1. Tl2FePuO8 in P-1: HSE06 theoretical band gap 1.36 eV
2. In2Al2P3Sb in R3m, -1% biaxial strain in the (11-20) plane: evGW@r²SCAN theoretical band gap 1.49 eV
3. Ti3Pd5 in P4/mmm, external pressure of 10 GPa: HSE06 theoretical band gap 0.00 eV
4. FeBrCl5 in C2: r²SCAN+U+rVV10 theoretical band gap 0.00 eV
5. Bi3O2Se3 in I4/mmm: GW (G0W0 from r²SCAN) theoretical band gap 1.03 eV
6. c-Zr3N4: DD-r²SCANH with spin-orbit coupling theoretical band gap 1.50 eV [expt.: band gap 1.6 eV (cubic (c-Zr3N4))]
7. ordered Ba0.5Ca0.5Au in P4/mmm: r2SCAN theoretical band gap 0.00 eV
8. ordered CaZnSe0.5Te1.5 in Cm: DD-r²SCANH theoretical band gap 2.13 eV
9. BiSbSe2Te in P3m1, in the InSbSe2Te lattice: evGW0@r²SCAN theoretical band gap 0.72 eV [expt.: unstrained BiSbSe2Te (tetradymite solid solution, R-3m): band gap 0.3 eV (77 K, scanning tunneling spectroscopy)]
10. HfAuIn in F-43m: GW (G0W0 from r²SCAN) theoretical band gap 0.61 eV
11. NiAg3 in Pmmm: BLYP theoretical band gap 0.00 eV
12. RbBiCl4 in C2/c: HSE06 theoretical band gap 4.55 eV